BaPt(SeO₃)₂ (space group C2/m) was studied in r2SCAN, with faces that a learned potential relaxed and DFT didn't, where its energy of formation of a 5 nm nanocrystal based on surface slabs optimised with an ML potential instead of DFT equals -1.275 eV per atom.
1T-ZrS₂ (space group P-3m1) (start: r²SCAN) was studied in GW (G0W0 from r2SCAN), where its theoretical bandgap energy equals 2.15 eV. When ZrS2 (P-3m1) is measured, the band gap is 1.68 eV (1T octahedral layered).
Within r2SCAN, LaNi (space group Cmcm) (element: Ni) is found to have an average Ni 2p3/2 screening shift of -0.12 eV.
Within HSE06, CaLa2ZrO6 (space group P21) is found to have a theoretical minimum direct band gap of 6.03 eV.
Within r2SCAN, EuCo₂Al₉ (space group P6/mmm) is found to have a crystal density of 4.14 g/cm^3, a decomposition energy ΔE_d (compound minus competing phases) of -33 meV/atom, a cohesive energy of 4.07 eV per atom and a Fermi-level density of states of 0.16 per eV per atom.
LuIr₃B₂ (space group P6/mmm) was studied in r2SCAN, where its crystal density equals 16.25 g/cm^3, its decomposition energy ΔE_d (compound minus competing phases) equals 5 meV/atom, its cohesive energy equals 7.08 eV per atom and its Fermi-level density of states equals 0.28 per eV per atom.
Within PBE+D3(BJ), a sheet of TaS2 (space group R-3m) (2 layers) is found to have a cleavage energy E_cl of 0.55 J/m².
Within HSE06, Mg₄SnSi (space group P4/mmm) is found to have a theoretical bandgap energy of 0.24 eV.
KTa₂O₄F₃ (space group I4/mmm) was studied in r2SCAN+rVV10, where its heat of formation equals -3.22 eV per atom.
ZrTa2C3 (space group Immm) was studied in PBEsol, where its mean atomic volume equals 11.5 Å³/atom.
Within r2SCAN, Li₅SrO₂N (space group P6₃/mmc) is found to have a heat of formation of -1.47 eV per atom.
Within PBEsol, HfTiN₂ (space group R3m) (constrained to the HfZrN₂ lattice) is found to have a D(E) averaged from about 0.2 eV below to about 0.2 eV above E_F of 0.444 states/eV per atom, a mean carrier speed at the Fermi energy of 4.364 10⁵ m/s, a direction-averaged Drude plasma frequency of 4.198 eV, an in-plane Drude plasma frequency of 4.182 eV, an unscreened plasma frequency along c of 4.230 eV and a ⟨ρλ⟩ (orientational average) of 13.72 10⁻¹⁶ Ω m².